First-principles data

## NaBO2 (space group R-3m)
HSE06, on the structure from r2SCAN results
high-frequency dielectric constant (HSE06): 2.08

## cubic tin disulfide (space group Fd-3m)
HSE06, on the structure from r2SCAN+rVV10 results
high-frequency dielectric constant (HSE06): 6.27
lab value: SnS2 (P-3m1): electronic permittivity = 7.6 (in the basal plane)